Calculated properties

Task: estimate the r²SCAN result for Cl2 F1 Hf1 O1 in P4<sub>2</sub>/mmc.
Answer: density ρ 3.89 g/cm3, energy relative to the most stable decomposition products 294 meV/atom and cohesive energy 4.95 eV per atom

Task: estimate the r²SCAN result for O11 Ti6 in C2/m.
Answer: computed E<sub>gap</sub> 0.00 eV

Q: What does r²SCAN give for Mg1 Pt2 V1 in P4/mmm?
A: The volume per atom is 15.0 A^3/atom.

Task: estimate the r²SCAN result for the (100) surface of LaCoSi3 in I4mm (no spin).
Answer: vacuum work function 3.85 eV

Task: estimate the r²SCAN result for Ba2TbTaO6 in I4/m.
Answer: largest principal value of the r2SCAN BTE lattice thermal conductivity tensor at 300 K 1.91 W/m-K, cutoff MFP giving half of the total lattice thermal conductivity at 300 K by the BTE with the r2SCAN meta-GGA 1.7 nm, mean κ<sub>lat</sub> at 300 K with no phonon–isotope scattering (r2SCAN phonon BTE) 1.84 W/m-K and relative weight of four-phonon processes in the scattering of heat-conducting phonons at 300 K (r2SCAN Boltzmann transport) 23 %

Q: What does r2SCAN+D3(BJ) give for Se1 Zn1 (-1.5% biaxial strain in the (001) plane)?
A: The volume per atom is 22.1 A^3/atom.
In the lab, unstrained Se1 Zn1 (F-43m) shows a volume of 22.55 Å³/atom (diffraction).

Task: estimate the rSCAN result for In1 P1 (at 4 GPa).
Answer: electron effective mass 0.09 mₑ
When In1 P1 (F-43m) at ambient pressure is measured, the electron mass is 0.077 m_e (at Γ).

Task: estimate the GGA-PBEsol result for ZnO in F-43m (+1.2% biaxial strain in the (001) plane).
Answer: softest optical mode frequency at q = 0 (negative if unstable) 371.0 1/cm, isotropic average of the lattice thermal conductivity tensor at 300 K 52.34 W/m-K, 300 K lattice thermal conductivity (LTC) transverse to the c axis 51.94 W/m-K, lattice contribution to the c-axis thermal conductivity at 300 K 53.13 W/m-K and average κ<sub>L</sub> at 300 K (isotopically pure) 58.46 W/m-K
When unstrained ZnO (P63mc) is measured, the thermal conductivity is 0.6 W/(cm K), the thermal conductivity is 42 W/(m K) (in the basal plane, 295 K, time-domain thermoreflectance) and the thermal conductivity is 54 W/(m K) (single crystal, along c, 300 K).

Q: What does GGA-PBEsol give for rock-salt SrS in Fm-3m (remark: without LO-TO splitting)?
A: The highest phonon wavenumber at q = 0 (without LO–TO splitting) is 185 1/cm.
Experiment gives it a zone-centre TO phonon of 185 cm⁻¹.

Q: What does GGA-PBEsol give for Ge1 Mg1 N2 in P3m1 (+0.8% biaxial strain in the (0001) plane)?
A: The ΔE vs. the undeformed cell is 1.400 meV/atom and the avg. in-plane stress (+ = tension) is 2.444 GPa.

Task: estimate the r2SCAN+U result for Cr1 F6 K1 V1 in F-43m.
Answer: ΔE<sub>f</sub> -3.07 eV per atom

Q: What does r²SCAN give for Ba1 F4 Pb1 in R-3m?
A: The shear elastic modulus is 24 GPa and the E-modulus is 65 GPa.

Task: estimate the r2SCAN+U result for Cr1 F6 K1 Ni1 in F-43m.
Answer: site magnetic moment (max.) 2.44 Bohr magnetons, volume magnetization μ<sub>0M</sub> 0.48 T and energy of the lowest non-ferromagnetic order relative to the ferromagnetic state 13 meV per magnetic atom

Task: estimate the r²SCAN result for Al7 Mg5 N18 Sc1 Si5 in P1 (remark: without LO-TO splitting).
Answer: highest phonon wavenumber at q = 0 (without LO–TO splitting) 1004 1/cm

Q: What does GGA-PBE give for a substitutional Cl impurity at the C site (Cl<sub>C</sub>) in C1 In1 Nb1 Ti1 in P-6m2 (1 in 8)?
A: The substitution energy is 2.82 eV.

Q: What does GW (G₀W₀@LDA) give for Si?
A: The computed min. direct gap is 3.202 eV.
When Si (Fd-3m) is measured, the smallest direct gap is 3.48 eV.

Q: What does GGA-PBEsol give for Cr1 Mn2 Na1 O6 in C2/c?
A: The density ρ is 3.96 g/cm3.

Q: What does r²SCAN give for Pd4 Si1 Te1 in P4/mmm?
A: The solar absorptance α<sub>s</sub> (flat surface) is 37 %, the plasmonic quality factor −ε<sub>1</sub>/ε<sub>2</sub> at 633 nm is 0.44, the reflectance (633 nm) is 57 %, the T<sub>vis</sub> (daylight, 10 nm thick film) is 38 % and the absolute reflectance anisotropy between polarizations at 633 nm is 15 points.

Q: What does GGA-PBEsol give for Ru3Rh in Pm-3m (remark: doubtful)?
A: The enthalpy of mixing ΔH<sub>mix</sub> with respect to pure Fm-3m rhodium and Fm-3m ruthenium is -10.65 meV/atom.

Q: What does r²SCAN give for EuSbO2I in Cmcm?
A: The ΔE<sub>f</sub> is -2.02 eV per atom.

Q: What does r²SCAN give for Al1 Rh2 Zr1 in Fm-3m?
A: The volume per atom is 15.6 A^3/atom.

Task: estimate the HSE06 result for La1 Lu1 S2 Se1 in Pnma.
Answer: computed minimum direct band gap 2.71 eV

Task: estimate the r²SCAN result for N4 Sb1 Ta1 Zr2 in P-6m2.
Answer: softest optical mode frequency at q = 0 (negative if unstable) -78.22 1/cm

Q: What does r²SCAN give for Cd1 Si1 Sr1 in P-6m2?
A: The incompressibility is 47 GPa.

Task: estimate the r2SCAN+U+rVV10 result for Br8 Fe2 Sn1 in C2/m.
Answer: density ρ 3.99 g/cm3 and energy relative to the most stable decomposition products 137 meV/atom

Q: What does r2SCAN+rVV10 give for C1 Cl1 Pa1 in P4/nmm?
A: The volume per atom is 18.2 A^3/atom.

Task: estimate the PBEsol with the coupling to phonons result for Au1 Pb1 Tl1 in F-43m.
Answer: electronic heat capacity coefficient γ<sub>el</sub> 5.09 mJ/(mol K²)

Task: estimate the r²SCAN result for ordered LiMg<sub>0.5</sub>Cd<sub>0.5</sub>P in P-4m2.
Answer: density ρ 3.21 g/cm3, energy relative to the most stable decomposition products -41 meV/atom and cohesive energy 2.85 eV per atom

Q: What does r²SCAN give for F2 Mg1 O5 P1 Ta1 in Cmce (remark: without LO-TO splitting)?
A: The highest phonon wavenumber at q = 0 (without LO–TO splitting) is 1141 1/cm.

Q: What does r2SCAN+D3 give for CsSbAsF7 in P21?
A: The ΔE<sub>f</sub> is -2.54 eV per atom.

Task: estimate the r2SCAN result for ZnTe:As (10% CdTe, [As] = 10^17.5 cm⁻³, growth temperature 500 °C, anion share 0.4) (remark: in holes, at the solubility limit).
Answer: log₁₀(doping limit/cm⁻³) 19.43

Task: estimate the r²SCAN result for double perovskite Sr<sub>2</sub>ZnTeO<sub>6</sub> in I4/m.
Answer: density ρ 6.14 g/cm3 and cohesive energy 4.67 eV per atom